First-principles data

Crystal & Symmetry & Case & lab value & Functional & V/N [Å3/atom] \\
\hline
TaWO5 & Amm2 & +1.5% biaxial strain in the (100) plane & - & GGA-PBEsol & 14 \\
Li₂Mn₃Te₄ & C2/m & - & - & r2SCAN+rVV10 & 26 \\
Rb2CaSnF6 & Fm-3m & - & - & r²SCAN & 19 \\
Rb2Cd2Br5Cl & P4/m & - & - & GGA-PBEsol & 31 \\
C1b MgAgAs & - & - & volume 20.25 Å³/atom (diffraction) & LDA & 19 \\
ZnBeGe2N4 & Pmn21 & - & - & r2SCAN+rVV10 & 10 \\
CuNbF6 & R-3 & - & - & B3LYP & 18 \\
MgGa2Br8 & P-1 & - & - & r2SCAN+rVV10 & 30 \\
TaNbC2 & P4/mmm & - & - & GGA-PBEsol & 11 \\
CsSbO₂ & C2/c & - & - & HSE06+D3 & 23 \\
TlI (thallium iodide) & Fm-3m & - & TlI (Pm-3m): volume 36.99 Å³/atom (diffraction) & LDA & 39 \\
TlSnF₃ & R-3 & - & - & optB86b-vdW & 23 \\